* vanadium oxide VO$_2$ (space group Pbca, #61): r2SCAN+U V a-axis RMS displacement at 298 K 0.058 angstrom, r.m.s. amplitude of vibration of vanadium parallel to the b axis at 298 K 0.058 angstrom, rms displacement of V along c at 298 K 0.058 angstrom, O a-axis RMS displacement at 298 K 0.072 angstrom, r.m.s. amplitude of vibration of oxygen parallel to the b axis at 298 K 0.073 angstrom, rms displacement of O along c at 298 K 0.073 angstrom
* intermetallic La$_4$PdPt$_3$ (space group Pmm2, #25): r2SCAN electronic density of states N(E$_F$) with SO coupling 0.71 per eV per atom
* ordered ZnTe$_{0.5}$Se$_{0.5}$ (space group P-4m2, #115): HSE06 + spin-orbit coupling intrinsic electron or hole concentration at 900 K 3.1e+14 per cm³
* Ra4YbMn3O12 (space group R-3m): r2SCAN+U electronic density of states N(E$_F$) with SO coupling 0.20 per eV per atom
* lanthanum yttrium sulfide LaY$_4$S$_6$ (space group Cmcm, #63): r2SCAN partial DOS of La 5d states at E$_F$ per eV and La atom 0.23, partial DOS of La 4f states at E$_F$ per eV and La atom 0.12, partial DOS of Y 4d states at E$_F$ per eV and Y atom 0.63, partial DOS of S 3p states at E$_F$ per eV and S atom 0.053
* chalcopyrite MgSiAs2 (space group I-42d): HSE06 computed band-gap energy 1.81 eV; vs measured: optical gap = 1.83 eV (at an unstated temperature)
* Ti$_{0.519}$Hf$_{0.481}$Se$_2$ (space group P-3m1, #164), configurationally random alloy: r2SCAN+rVV10 ΔE$_f$ -1.41 eV per atom
* Bi2GeTe4 (space group R-3m), Bi 4f7/2 core level: HSE06 VBM-referenced binding energy (BE) 156.16 eV
* Hf1 S4 Se4 Ti2 Zr1 (space group C2/m, #12), at 1 GPa: r2SCAN+D3(BJ) V/N 21.6 Å^3/atom
* Cl1 N1 U1 (space group P4/nmm, #129), O dopant on a N site, 1 in 8: HSE06 net magnetic moment of the simulation cell (spin only) 17 μ_B, highest spin moment of any atom 1.724 μ_B
* calcium palladium phosphide CaPd$_{10}$P$_3$ (space group Fm-3m, #225): r2SCAN volume-normalized absorption cross section of a small nanosphere in water (400–700 nm) 21 μm²/μm³, volume-normalized absorption cross section of a small nanosphere in water (700–1350 nm) 5.1 μm²/μm³
* P2 S8 Sr1 Th1 (space group P4$_2$/mbc, #135): r2SCAN+rVV10 shortest P–S bond length 2.00 angstrom, shortest Th–S bond length 2.83 angstrom, shortest Sr–S bond length 3.10 angstrom
* MgZr3O (space group Cmcm): r2SCAN V/N 18.5 Å^3/atom
* C$_{12}$H$_9$BrN$_2$O (space group P-1, #2): r2SCAN+rVV10 electron effective mass at 8° from [01−1] 4.1 mₑ, electron effective mass at 18° from [1−1−1] 5.8 mₑ, electron effective mass at 27° from [111] 7.7 mₑ
* maleevite (BaSi$_2$B$_2$O$_8$): r2SCAN highest polar longitudinal optical phonon frequency 1218 cm-1
* yttrium molybdenum carbide Y$_2$Mo$_2$C$_3$ (space group C2/m, #12): r2SCAN K$_0$ 165 GPa
* Bi1 Mg2 P3 Si2 (space group C2, #5): HSE06 (remark: doubtful: it includes the strain energy of another functional's geometry) ΔE$_f$ -0.30 eV per atom
* Cu1 Ni2 O6 Te1 (space group P1, #1): HSE06 maximum magnitude of the atomic-sphere moment μ(Ni) 1.70 μ_B, maximum magnitude of the atomic-sphere moment μ(Cu) 0.77 μ_B
* monoclinic ZrO$_2$ (space group P2$_1$/c, #14), complex of F in an interstitial position and a F dopant on an O site: HSE06 (remark: F_O–F_i can rearrange into a lower defect; the host may rearrange around F_i(0); F_i can rearrange into a lower defect) complex binding energy (positive = bound) for $\mathrm{F_{O}}^{1+}$ + $\mathrm{F_{i}}^{0}$ ⇌ ($\mathrm{F_{O}}$–$\mathrm{F_{i}}$)$^{1+}$ 0.05 eV
* Mg2SnTa2O8 (space group C2/c): r2SCAN ρ 6.71 g/cc
* Hf2TiNiRh2Al3 (space group Amm2): r2SCAN shortest Ni–Al bond length 2.42 angstrom, shortest Rh–Al bond length 2.66 angstrom, shortest Ti–Rh bond length 2.67 angstrom, shortest Hf–Rh bond length 2.73 angstrom
* vanadium tungsten oxide VW$_4$O$_{12}$ (space group Fmmm, #69): r2SCAN+U mean Bader effective charge Q$_B$ of V 1.92 e, mean Bader effective charge Q$_B$ of W 3.02 e, mean Bader effective charge Q$_B$ of O -1.17 e
* Al2 As1 In3 N4 (space group R3m, #160), -1% biaxial strain in the (10-10) plane: PET-OMat-S (machine-learned potential) E$_{strained}$ − E$_{unstrained}$ 1.821 meV per atom, mean in-plane stress (negative in compression) -1.896 GPa
* film of AlP (110) on BiAlO$_3$ (11-20): r2SCAN+rVV10 closest atomic contact across the interface 1.75 angstrom